DFT results

According to DFT-PBEsol, TlScF6 in R-3 has a mean atomic volume of 16.4 Å^3/atom.
According to MACE-MPA-0 (machine-learned potential), orthorhombic Ta₃Co₅ in Cmmm (at 8 GPa) has a mean atomic volume of 12.8 Å^3/atom.
According to DFT-r2SCAN, TiSn in P63/mmc has a mean atomic volume of 22.2 Å^3/atom.
According to r2SCAN+rVV10, La3Pd7Au2 in P4/mmm has a mean atomic volume of 18.8 Å^3/atom.
In experiments on Li2O (Fm-3m), the volume is 8.26 Å³/atom (diffraction). According to r2SCAN+rVV10, antifluorite lithia has a mean atomic volume of 7.9 Å^3/atom.
As measured, YCuS2 (Pnma) has a volume of 21.06 Å³/atom (diffraction). According to DFT-r2SCAN, YCuS2 in R-3m has a mean atomic volume of 25.4 Å^3/atom.
According to DFT-r2SCAN, tetragonal Sc₅RuPt₄ in P4/mmm has a mean atomic volume of 17.4 Å^3/atom.
According to DFT-r2SCAN, tetragonal Pt₅ZnP in P4/mmm has a mean atomic volume of 15.0 Å^3/atom.
At the DFT-HSE06 level, trigonal PtPd₂ in P3̄m1 shows a mean atomic volume of 14.9 Å^3/atom.
At the r2SCAN+D3(BJ)-ATM+SOC level, trigonal MgYIr₂Ga₂ in P3̄m1 (-1% biaxial strain in the (0001) plane) shows a mean atomic volume of 17.2 Å^3/atom.
As measured, unstrained In6WO12 (R-3) has a volume of 12.19 Å³/atom (diffraction). According to DFT-PBEsol, rhombohedral In₆WO₁₂ in R3̄ (-1.5% biaxial strain in the (0001) plane) has a mean atomic volume of 12.1 Å^3/atom.
According to DFT-r2SCAN, Cu3Au-type Ni₃Pt has a mean atomic volume of 11.9 Å^3/atom.